Laboratory data

Ca2MgSi2O7 (åkermanite, P-421m, 24 atoms per cell) | lab-measured | cell volume 307 Å³
Ho3Cu4Ge4 (Immm, Z = 2, diffraction) | lab-measured | cell volume 381.3 Å³
MnPSe3 (rhombohedral layered van der Waals, R-3, hexagonal axes, Z = 6, hexagonal setting, diffraction) | lab-measured | cell volume 706.4 Å³
SrCdB2O5 (C2/c, Z = 8, 296 K, diffraction) | lab-measured | cell volume 855.3 Å³
Pt (Fm-3m, 4 atoms per cell, 300 K) | lab-measured | cell volume 60.38 Å³
Li2S (Fm-3m, 12 atoms per cell, diffraction) | lab-measured | cell volume 187.4 Å³
Ba2CuF6 (Cmce, 36 atoms per cell, diffraction) | lab-measured | cell volume 543.1 Å³
YMn2Ge2 (I4/mmm, Z = 2, polycrystal, 300 K, powder X-ray diffraction) | lab-measured | cell volume 173.4 Å³
TlI (Pm-3m, Z = 1, diffraction) | lab-measured | cell volume 73.98 Å³
Mn4Be3(SiO4)3S (helvine, P-43n, 46 atoms per cell) | lab-measured | cell volume 570 Å³
NbReSi (hexagonal ZrNiAl-type, P-62m, Z = 3, 300 K, powder XRD) | lab-measured | cell volume 136.3 Å³